DFT (PBEsol) gives NiNb$_4$ (space group Fmmm) (external pressure of 12 GPa) a mean atomic volume of 15.2 Å³/atom.
r²SCAN+rVV10 predicts that CuBiO$_2$ (space group P2$_1$/m) (T/K = 600) has an ω at 50% κ$_{ph}$ accumulation (100 nm grains) of 45 cm^-1 and an ω at 90% κ$_{ph}$ accumulation (100 nm grains) of 210 cm^-1.
HISS gives Al$_4$Ga$_2$P$_3$As$_3$ (space group P3m1) a theoretical minimum direct band gap of 2.574 eV.
r2SCAN meta-GGA gives PaAgLi$_2$S$_4$ (space group P2/m) a nearest-neighbour bond length d(Li–S) of 2.53 Å, a nearest-neighbour bond length d(Pa–S) of 2.56 Å and a nearest-neighbour bond length d(Ag–S) of 2.65 Å.
r2SCAN meta-GGA gives Co$_2$Mn (space group Cmcm) a distance between nearest cobalt atoms of 2.38 Å and a nearest-neighbour bond length d(Mn–Co) of 2.47 Å.
r²SCAN shifted to the HSE06 gap predicts that Ca$_3$Be$_6$B$_5$O$_{16}$F (space group P6$_3$/m) has a n$_{⊥c}$ (λ = 589 nm) of 1.68 and a RI at 589 nm (along c) of 1.65.
r²SCAN + SOC predicts that Sm$_4$O$_4$Se$_3$ (space group Amm2) has an intrinsic conductivity normalised by the relaxation time τ at 900 K of 0.00069 ×10¹⁸ per Ω m s.
r²SCAN+U gives Mo$_2$BeO$_4$ (space group Fd-3m) a magnetic moment of 0.86 μ_B/atom.
r2SCAN meta-GGA predicts that Ga$_3$InIr$_2$Ca$_2$ (space group Cm) has a maximum ρλ over the transport axes of 31.5 ×10⁻¹⁶ Ω m².
r2SCAN meta-GGA gives Ni$_4$Nb (space group I4/m) a formation energy from the elements of -0.17 eV per atom.
r²SCAN+rVV10 gives KBaTaS4 (space group P21/m) a modulus of rigidity of 9.0 GPa, a Young modulus of 23.6 GPa, a lateral contraction ratio ν of 0.31, a density of 3.91 g cm⁻³, a bulk modulus under hydrostatic loading of 19.8 GPa and a universal anisotropy index (5G_V/G$_R$ + K$_V$/K$_R$ − 6) of 1.6.
HSE06 hybrid DFT predicts that interstitial selenium in ordered CdTe$_{0.25}$Se$_{0.75}$ (space group P-43m) has a trap level E$_t$ − E$_v$ (+/2+) of 0.20 eV, a trap depth E$_c$ − E$_t$ (+/2+) of 1.22 eV, a trap level E$_t$ − E$_v$ (0/+) of 0.21 eV and a trap depth E$_c$ − E$_t$ (0/+) of 1.21 eV.
r2SCAN meta-GGA predicts that Pd$_7$Mg$_4$Si$_6$ (space group Im-3m) has an ε″ (interband, 3 eV) of 12 and an ε″ (interband, 5 eV) of 7.8.
r2SCAN meta-GGA gives AuYLa (space group Amm2) a La 5d electron count per atom (filled states) of 2.3, an occupied La 5d band center relative to the Fermi level of -1.49 eV, a La 4f electron count per atom (filled states) of 0.1, an occupied La 4f band center relative to the Fermi level of -1.51 eV, an Y 4d electron count per atom (filled states) of 2.0 and an occupied Y 4d band center relative to the Fermi level of -1.57 eV.
HSE06 hybrid DFT predicts that clathrate-I Ge has a theoretical band gap of 1.85 eV.
r2SCAN meta-GGA predicts that IrZr$_3$Y$_3$Te$_2$ (space group P-62m) has a nearest-neighbour bond length d(Zr–Ir) of 2.72 Å and a nearest-neighbour bond length d(Y–Te) of 3.15 Å.
HSE06 hybrid DFT gives Mn$_2$BiO$_5$ (space group Pbam) a mean atomic volume of 11.6 Å³/atom. In experiments on it, the volume is 11.59 Å³/atom (diffraction).
r2SCAN meta-GGA predicts that Ca2GeO4 (space group Fddd) has an average Bader volume per Ca atom of 12.5 Å³, an average Bader volume per Ge atom of 8.1 Å³ and an average Bader volume per O atom of 16.1 Å³.
r2SCAN meta-GGA predicts that FeCo$_2$S$_4$ (space group Fd-3m) has a spacing between the uppermost valence band and the next one of like spin of 0.58 eV.
HSE06 + SOC predicts that mobile holes (h⁺) in BiLaOS$_2$ (space group P4/nmm) has a maximum S²σ/τ at room temperature of 15 ×10¹⁰ W/(m K² s), a maximum S²σ/τ at 600 K of 25 ×10¹⁰ W/(m K² s) and a maximum S²σ/τ at 900 K of 36 ×10¹⁰ W/(m K² s).
r²SCAN+rVV10 predicts that GaKPo$_2$ (space group I4/mcm) has a convex hull distance ΔE$_{hull}$ of 0.0 meV/atom, a cohesive energy (E$_{coh}$) of 2.85 eV per atom, a density of 6.48 g cm⁻³ and a ΔH$_f$ (incl. SOC) of -0.567 eV per atom.
dielectric-dependent PBE0 gives the interface between Be$_2$Y$_2$O$_5$ and monolayer MoS$_2$ (remark: a learned potential made the glass; this method failed its lab check) a theoretical insulator bandgap E$_g$ of 6.578 eV.
SevenNet-0 (machine-learned potential) predicts that BaSb$_2$Ga$_2$O$_7$ (space group R32) has a highest Γ-point phonon frequency of the simulation cell of 810.6 cm^-1.
r2SCAN meta-GGA predicts that La$_3$Ge$_2$Si$_4$ (space group C2/m) has an ε″ (interband, 3 eV) of 10 and an ε″ (interband, 5 eV) of 7.4.
r2SCAN meta-GGA gives BiSnP$_2$ (space group R-3m) a modulus of rigidity of 41.4 GPa, a Young modulus of 105 GPa, a lateral contraction ratio ν of 0.27, a density of 7.05 g cm⁻³, a bulk modulus under hydrostatic loading of 77.8 GPa and a universal anisotropy index (5G_V/G$_R$ + K$_V$/K$_R$ − 6) of 0.74.
r2SCAN meta-GGA gives Y8CSe4S3 (space group R-3m) a reflectance dip wavelength of 400 nm and a minimum reflectance of the dip of 14 %.
r²SCAN+U+rVV10 gives MnK$_2$Br$_4$Cl$_2$ (space group I4/mmm) an electron mass m* in the basal (ab) plane of 0.95 mₑ and a m$_e$* along c of 0.84 mₑ.
PET-OMAD-S (machine-learned potential) gives BiRb$_3$Se$_4$ (space group I-43m) a lowest optical-branch frequency at the BZ center (negative for an imaginary mode) of 42.08 cm^-1.
HSE06 hybrid DFT predicts that Al$_4$InTe$_7$ (space group Pmn2$_1$) has a maximum absolute site-projected moment within In spheres of 0.21 Bohr magnetons.
r²SCAN+rVV10 with HSE06 band edges gives a selenium-on-iodine substitution in ReI$_3$ (space group P2$_1$/m) (Wyckoff 2e, x = 0.46, y = 0.25, z = 0.56, equilibrated with the competing phases the compound would decompose into) a defect formation energy with E$_F$ halfway between the VBM and CBM of 1.78 eV.
HSE06 hybrid DFT gives the (0 0 1) surface of Gd$_2$Si$_2$O$_7$ (space group P-1) (O-terminated, with O and O beneath, from the bulk band edges) a surface ionization potential of 7.94 eV.
PET-MAD-S 1.6 (machine-learned potential) predicts that SrHg2As2 (space group R-3m) has a lowest optical-branch frequency at the BZ center (negative for an imaginary mode) of 35.42 cm^-1.